Calculated properties

1. Cs4BeBi2 (R-3m): r2SCAN+rVV10 E_hull 45 meV/atom, cohesive energy of the solid 2.16 eV/atom, mass density 4.44 g cm⁻³, formation enthalpy with spin-orbit coupling -0.424 eV/atom
2. Ti2CN4 (P-3m1): MACE-MPA-0 (machine-learned potential) formation energy -0.88 eV/atom
3. alpha-AgSbS2 (C2/c), starting from the monoclinic Cc structure: DFT (PBEsol) calculated lowest direct band-gap energy E_dir 1.168 eV; vs observed: band gap = 1.7 eV (miargyrite)
4. ScNiCu2 (I4/mmm): DFT (r2SCAN) imaginary dielectric function ε_2 (interband only) at 3 eV 20, imaginary dielectric function ε_2 (interband only) at 5 eV 8.1
5. NdSBr (P21/c): r2SCAN+rVV10 c-axis hole effective mass 0.39 m_0, m_h* along b 5.1 m_0, effective hole mass m_h along the reciprocal axis a* 41 m_0
6. Al6P5As (Pmm2): PET-OMAD-S (machine-learned potential) lowest zone-center optical phonon frequency (negative if imaginary) 75.99 cm⁻¹, mean κ_lat (T = 300 K) 36.94 W/(m·K), lattice thermal conductivity (κ_xx + κ_yy + κ_zz)/3 at 300 K with one isotope per element 36.94 W/(m·K)
7. Au3Zn2Al (Cmmm): DFT (r2SCAN) ħω_p 8.28 eV, r.m.s. Fermi speed 13.9 ×10⁵ m/s, ρ_0 × λ 10.4 ×10⁻¹⁶ Ω m², smallest principal plasma frequency 7.98 eV, max. plasma freq. 8.67 eV, resistivity–mean free path product along the best axis 9.54 ×10⁻¹⁶ Ω m²
8. Sr2CdBr6 (P-3): r2SCAN+rVV10 zz component of the Br electric-field-gradient tensor in its principal axis system 13.9 ×10²¹ V/m², EFG asymmetry parameter η at the Br site 0.14, absolute value of the nuclear quadrupole coupling constant of bromine 104 MHz, frequency of the uppermost Br NQR line 52.2 MHz
9. Cu2GaAlTe4 (I-42m): DFT (LDA) calculated lowest direct band-gap energy E_dir 0.175 eV; vs observed: Cu2GaAlTe4 (alloy, I-42d): band gap = 1.45 eV (nanostructure)
10. Ga2SiO5 (Pnnm): SevenNet-0 (machine-learned potential) formation energy -2.23 eV/atom
11. B8O3S6 (C2): r2SCAN+rVV10 shear modulus μ 31 GPa, E 75 GPa
12. CsPtGe (Cmce): DFT (r2SCAN) mean atomic volume 32.9 Å3/atom
13. Pd3Zn2Al2 (R-3m): DFT (r2SCAN) ρλ product along the least favorable axis 16.7 ×10⁻¹⁶ Ω m²
14. LaIrBiO6 (P-31c): PBEsol+SOC largest atomic spin magnetic moment 0.030 μB
15. BiAlCl6 (P21/c): r2SCAN+rVV10 elastic stiffness C46 2.2 GPa
16. TlFeNpO6 (P-31c): r2SCAN+U mean atomic volume 13.1 Å3/atom
17. O3-NaRhO2 (R-3m), O_i defect: r2SCAN with HSE06 band edges (remark: further charges may be stable) ZPL (h⁺ capture at q = -1) 3.00 eV, Franck–Condon relaxation energy on hole trapping by the -1 charge state 1.15 eV, emission peak energy for radiative hole capture in charge state -1 1.85 eV, emission linewidth at 300 K for hole capture by the -1 charge state 0.62 eV
18. SrCuBiSe3 (P21/m): revPBE0 calculated band gap 2.21 eV
19. cubic lithium chloride (100) on top of rhombohedral KLaO2(10-14): r2SCAN+rVV10 separation work 0.718 J/m², shortest nearest-neighbour distance across the interface 1.92 Å, dipole-induced potential shift at the interface 2.11 eV
20. chalcopyrite BeGeAs2, inner-shell 3d electrons of As atoms, reference: arsenic, in space group 166: DFT (r2SCAN) E_B measured from E_VBM 40.71 eV, XPS chemical shift -0.99 eV, initial-state core-level shift -1.36 eV, final-state contribution to the core-level shift 0.37 eV
21. Gd3ONSe2 (C2/m): DFT (r2SCAN) centroid of the Gd-projected phonon DOS 126 cm⁻¹, centroid of the O-projected phonon DOS 385 cm⁻¹, centroid of the N-projected phonon DOS 458 cm⁻¹, centroid of the Se-projected phonon DOS 137 cm⁻¹
22. Fm-3m Al(110) on Im-3m Nb(110): r2SCAN+rVV10 separation work 3.67 J/m², shortest nearest-neighbour distance across the interface 2.70 Å, interfacial contact potential -0.444 eV
23. Ag4TiGeSe2Te4 (Cm): r2SCAN-L (remark: doubtful: it includes the strain energy of another functional's geometry) formation energy -0.27 eV/atom
24. SrAuScSe3 (P21/m): DFT (r2SCAN) number of electrons in occupied 5d states per Au atom 9.7, VBM-referenced center of mass of the occupied Au 5d partial DOS -4.35 eV, number of electrons in occupied 3d states per Sc atom 1.6, number of electrons in occupied 4p states per Se atom 4.9, VBM-referenced center of mass of the occupied Se 4p partial DOS -3.08 eV
25. beta-RbMnCl3·2H2O: r2SCAN+U shortest O–H distance 0.97 Å, shortest Mn–O distance 2.16 Å, shortest H–Cl distance 2.18 Å, shortest Rb–Cl distance 3.27 Å
26. ErAu3Al7 (R-3c): DFT (r2SCAN) PDOS(E_F) of erbium 5d orbitals per eV per atom of Er 0.28, PDOS(E_F) of gold 5d orbitals per eV per atom of Au 0.035, PDOS(E_F) of aluminum 3p orbitals per eV per atom of Al 0.16
27. Rb3OI (Pm-3m), S substituting for I, 1 in 8: r2SCAN+D4 substitution energy E_sub 1.10 eV
28. Sc3IrPd2Al3 (P-62m): DFT (r2SCAN) zz component of the Sc electric-field-gradient tensor in its principal axis system -1.17 ×10²¹ V/m², EFG asymmetry parameter η at the Sc site 0.21, absolute value of the nuclear quadrupole coupling constant of scandium 6.22 MHz, frequency of the uppermost Sc NQR line 1.33 MHz, zz component of the Pd electric-field-gradient tensor in its principal axis system 4.20 ×10²¹ V/m², EFG asymmetry parameter η at the Pd site 0.00
29. MnPt2Co (I4/mmm): PBEsol+DMFT (remark: not the ground state) long-time d-shell moment in the paramagnet (maximum over sites) 3.611 μB, maximum short-time (τ = 0) d-shell moment 3.774 μB
30. WMn4Al (F-43m): MACE-MPA-0 (machine-learned potential) longitudinal sound velocity v_l (polycrystalline) 5.843 km s⁻¹, transverse elastic wave velocity in the polycrystal 2.901 km s⁻¹, θ_D from the mean sound velocity 420.4 K
31. CsRbHCl (R3m), -0.8% (0001) biaxial strain: GW (G0W0 from PBE) calculated lowest direct band-gap energy E_dir 5.735 eV
32. FrLa(SeO3)2 (C2/c): DFT (r2SCAN) ⟨q_Bader⟩(Fr) 0.90 e, ⟨q_Bader⟩(La) 2.29 e, ⟨q_Bader⟩(Se) 2.00 e, ⟨q_Bader⟩(O) -1.20 e